Calculated properties

Formula	Symmetry	System	experiment	Method	Remark	Result
MgGeN2	P41212	-	MgGeN2 (Pna21): band gap 4.28 eV (film, optical transmittance)	HSE	-	theoretical E_g^dir 3.96 eV; theoretical band gap including spin-orbit coupling 3.96 eV
Rb3AlSe3	C2/m	-	-	r²SCAN+rVV10	-	theoretical E_g^dir 2.79 eV
CuSnI3	R-3	-	-	HSE06+D3	-	theoretical E_g^dir 2.93 eV; theoretical band gap including spin-orbit coupling 2.48 eV; ρ 5.47 g/cm³; decomposition energy (negative if stable) 48 meV/atom
copper(I) hexafluorophosphate (CuPF6)	Fm-3m	-	-	r²SCAN	-	theoretical E_g^dir 1.37 eV
BaS	P63/mmc	-	BaS (NaCl type, Fm-3m): smallest direct gap 3.94 eV (single crystal, 2 K, direct gap at X point); BaS (rock salt, Fm-3m): band gap 3.8 eV	HSE	-	theoretical E_g^dir 3.16 eV; theoretical band gap including spin-orbit coupling 2.84 eV
Ti2RuPdSb2	I-42d	-	-	HSE	-	theoretical E_g^dir 1.24 eV; theoretical band gap including spin-orbit coupling 1.05 eV; theoretical direct gap E_g,dir with spin-orbit coupling included 1.20 eV
3R-tantalum(IV) sulfide	-	-	-	HSE	-	theoretical E_g^dir 0.55 eV
Fe2GeO4	Fd-3m	on the r2SCAN+U structure	optical gap 2.3 eV (spinel, single crystal, approximate, optical absorption edge)	HSE	-	theoretical E_g^dir 2.15 eV
SrCaS2	P4/mmm	-	-	HSE	-	theoretical E_g^dir 3.44 eV; theoretical band gap including spin-orbit coupling 3.40 eV
MgCo2Si4O10F2	P-1	-	-	r²SCAN+U+rVV10	-	theoretical E_g^dir 3.55 eV
TlBa2LaCu2O7	Pmm2	-	-	HSE	-	theoretical E_g^dir 2.62 eV
Li2PbPuCl8	P-1	-	-	HSE	-	theoretical E_g^dir 1.92 eV
CaZnSiO4·H2O	Cc	-	-	HSE	-	theoretical E_g^dir 5.60 eV
Sr3Ga3Ge2TaO14	P321	-	-	HSE	-	theoretical E_g^dir 5.45 eV; theoretical band gap including spin-orbit coupling 5.37 eV; theoretical direct gap E_g,dir with spin-orbit coupling included 5.44 eV
TaHS2	R3m	-	-	HSE	-	theoretical E_g^dir 2.91 eV; theoretical band gap including spin-orbit coupling 2.66 eV; theoretical direct gap E_g,dir with spin-orbit coupling included 2.88 eV
Rb2GeTe4	P21/c	-	Rb2GeTe4 (phase not stated): density 4.53 g/cm³ (single crystal, X-ray density from lattice parameters)	HSEsol	-	theoretical E_g^dir 1.99 eV; ρ 4.57 g/cm³; decomposition energy (negative if stable) -5 meV/atom
C19H20Ru	P-1	-	-	HSE	-	theoretical E_g^dir 3.22 eV; theoretical band gap including spin-orbit coupling 3.19 eV
Fr2PbCl4	I4/mmm	-	-	HSE	-	theoretical E_g^dir 3.31 eV; theoretical band gap including spin-orbit coupling 2.37 eV; theoretical direct gap E_g,dir with spin-orbit coupling included 2.37 eV
CaGeO2(OH)2	Cc	-	-	HSE	-	theoretical E_g^dir 5.86 eV; theoretical band gap including spin-orbit coupling 5.82 eV
CaCuScTe3	Pnma	-	-	HSE	-	theoretical E_g^dir 0.99 eV; theoretical band gap including spin-orbit coupling 0.80 eV; theoretical direct gap E_g,dir with spin-orbit coupling included 0.80 eV
Rb2PbP2O7	C2/c	-	-	HSE	-	theoretical E_g^dir 5.88 eV; theoretical band gap including spin-orbit coupling 5.17 eV; theoretical direct gap E_g,dir with spin-orbit coupling included 5.33 eV
Nd3Si2S8Br	C2/c	-	-	HSE	4f levels left out	theoretical E_g^dir 3.66 eV
defect chalcopyrite HgGa2Se4	I-4	on the r2SCAN+rVV10 structure	smallest direct gap 1.95 eV (thiogallate, 300 K, optical)	G₀W₀@PBE	-	theoretical E_g^dir 1.90 eV
Cu2OF2	Fddd	-	-	HSE	-	theoretical E_g^dir 4.15 eV